Calculated properties

- BaZn₂Ge₂O₇ in Cmcm: r²SCAN D_calc 4.81 g/cm3, formation energy with respect to competing phases 11 meV/atom, cohesive energy 4.78 eV/atom
- Y₂Rh₄TlPb in R3̄m: r²SCAN D_calc 11.20 g/cm3, formation energy with respect to competing phases 11 meV/atom, cohesive energy 4.95 eV/atom, total DOS at the Fermi energy 0.63 per eV per atom
- A15 V₃Sn in Pm3̄n: r²SCAN D_calc 7.505 g/cm3, avg. NN distance rNN 2.540 Å, unit-cell edge length a 4.935 Å, average nearest-neighbor distance at the 12-coordinate Sn site 2.759 Å [measured: a = 4.98 Å (diffraction)]
- Ba2P7Te in C2/m: r2SCAN+rVV10 D_calc 3.79 g/cm3, formation energy with respect to competing phases 78 meV/atom, cohesive energy 3.89 eV/atom